| Element | Ionization potential (eV) |
|---|---|
| Cf | 6.28 |
| potassium | 4.34 |
| vanadium | 6.75 |
| neodymium | 5.53 |
| astatine | 9.32 |
| No | 6.63 |